First-principles data

With PBEsol, we obtain for LiRhH3 (Pm-3m, No. 221) a cell volume per atom of 7.8 Å³ per atom.

With PBEsol on HSE06 bands with spin–orbit coupling, we obtain for YAlN2 (P3m1) (-1% biaxial strain in the (0001) plane) a direction-averaged μe at 300 K of 364.7 cm²/(V s), a mean μe in the strained plane at 300 K of 398.9 cm²/(V s), a μe,⊥(300 K) along the strain-plane normal of 296.1 cm²/(V s), a directionally averaged hole mobility at 300 K of 14.19 cm²/(V s), an average μh in the strain plane at 300 K of 16.80 cm²/(V s) and a hole drift mobility perpendicular to the plane of strain (T = 300 K) of 8.969 cm²/(V s).

Calculations on Ba3CuZnSb3 (R3) with r2SCAN yield a cell volume per atom of 34.0 Å³ per atom.

With r2SCAN+D4, we obtain for AgCuI2 (P-4m2, No. 115) a cell volume per atom of 30.7 Å³ per atom.

Calculations on KMnCr2Te3 (Pm, No. 6) with PBE yield a volumetric mass density of 5.46 g/cm³, a decomposition energy (negative if stable) of 24 meV atom⁻¹ and a cohesive energy of the solid of 3.25 eV/atom.

Calculations on Ca4CoO5 (R-3m) (element: Co) with PBEsol+U+V (U and V by linear response) yield a largest magnetic moment on any atom calculated with PBEsol+U+V of 2.66 μ_B.

With r2SCAN+rVV10, we obtain for KHgAs (P63/mmc, No. 194) a cell volume per atom of 28.9 Å³ per atom. Experimentally, KHgAs (P63/mmc) has a volume of 29.24 Å³/atom (diffraction).

Calculations on CsAuSe4 (C2/m, No. 12) with r2SCAN+rVV10 yield a volumetric mass density of 5.92 g/cm³, a decomposition energy (negative if stable) of 17 meV atom⁻¹ and a cohesive energy of the solid of 3.03 eV/atom.

With r2SCAN, we obtain for K3Ni(CN)3 (P63/m, No. 176) a volumetric mass density of 1.93 g/cm³, a decomposition energy (negative if stable) of 42 meV atom⁻¹ and a cohesive energy of the solid of 4.85 eV/atom.

Calculations on Li2ZnGeTe4 (I-4) with r2SCAN+rVV10 yield a volumetric mass density of 4.68 g/cm³, a decomposition energy (negative if stable) of 7 meV atom⁻¹ and a cohesive energy of the solid of 2.96 eV/atom.

With r2SCAN+U, we obtain for K2V7O11 (C2, No. 5) a cell volume per atom of 11.8 Å³ per atom.

Calculations on shandite-type Ni3Pb2Se2 (R-3m, No. 166) with PBEsol yield an E_form of -0.27 eV/atom.